First-principles data

NaMnNi2P2 in P-3m1 by r²SCAN -> formation energy per atom -0.55 eV atom⁻¹
Hg2SnSe4 in I-4 by optB86b-vdW -> net magnetic moment μ 0.00 Bohr magnetons per atom
CsTiTe2 in C2/m by r²SCAN -> V/N 34.4 Å^3/atom
Hf2ZrC2N in P-3m1 by GGA-PBEsol -> near-Fermi-level density of states (DOS, window half-width ≈ 0.2 eV) 0.165 states/eV per atom
ThScTl5In in Immm by r2SCAN+rVV10 -> density ρ 11.38 g/cm³, energy above the lowest-energy combination of other phases 59 meV per atom, cohesive energy 3.34 eV atom⁻¹, density of states at the Fermi level 0.46 per eV per atom
Co2FeO3F in C2/m, transition: Curie by r2SCAN+U+rVV10 fit to orders, Monte Carlo -> Curie temperature from energy mapping 237 K
KLiTe in P4/nmm, +1% uniaxial strain along [001] by GGA-PBEsol -> V/N 29.2 Å^3/atom; vs observed: unstrained KLiTe (P4/nmm): volume 30.12 Å³/atom (diffraction)
Cu3ScS3 in P-31m by the RPA on the volume (on PBEsol's orbitals) -> RPA equilibrium volume 16.24 Å^3/atom
Pr2ScRhO6 in Pmc2_1 by r²SCAN (remark: without LO-TO splitting) -> highest optical phonon frequency at Γ 687 1/cm
GaAl2P2As in I-4m2 by DFT-LDA -> elastic stiffness constant C13 62.53 GPa, elastic stiffness constant C33 128.8 GPa, elastic stiffness constant C44 60.82 GPa, Poisson's ratio ν_H in the Hill approximation 0.263, calculated Vickers hardness (empirical relation) 7.205 GPa, polycrystalline P-wave velocity 6.501 km/s
carbon in Fd-3m, at 9 GPa by SCC-DFTB (tight binding) -> V/N 5.5 Å^3/atom; vs observed: C (Fd-3m) at ambient pressure: volume 5.67 Å³/atom (diffraction)
Li5Sr4Ta7O24 in R3 by r²SCAN -> net magnetic moment μ 0.00 Bohr magnetons per atom
LiCoPO4 in Pnma, element: Li by r2SCAN+U -> average binding energy of the Li atoms 4.56 eV atom⁻¹, average voltage for full Li extraction 4.56 V, relative volume increase over the lattice with all lithium extracted 5.9 %, energy of the fully Li-extracted structure relative to competing phases 53 meV per atom, average deinsertion voltage V_av (100% of Li removed) 4.56 V
ordered Zr0.5Ti0.5O2 in Cmmm, +3% uniaxial strain along [001] by rigid-ion Morse (force field) -> ΔE vs. the undeformed cell 10.50 meV per atom, longitudinal stress in uniaxial tension (+) or compression (−) 9.596 GPa
W in Im-3m, +2% biaxial strain in the (111) plane by GGA-PBEsol -> e-ph resistivity at 300 K (I ∥ ab) 5.873 micro-ohm cm, phonon resistivity ρ_ph parallel to c at T = 300 K 5.563 micro-ohm cm, λ_e-ph 0.309, electron mean free path λ (300 K) 16.05 nm; vs observed: unstrained W (Im-3m): resistivity 5.6 μΩ cm (bulk); unstrained W (bcc, Im-3m): resistivity 5.6 μΩ cm, electron–phonon coupling constant 0.25
3R-boron nitride, gap: HSE06, wavelength: 589, thickness: 500 by r2SCAN with independent particles and HSE06's gap, at 589 nm -> refractive index n (λ = 589 nm) 1.93, Δn(589 nm) 0.407; vs observed: BN (hexagonal layered (hBN), P63/mmc): size of the birefringence 0.9 (single crystal, at 250 nm, optically negative, imaging spectroscopic ellipsometry); BN (zincblende, F-43m): refractive index 2.1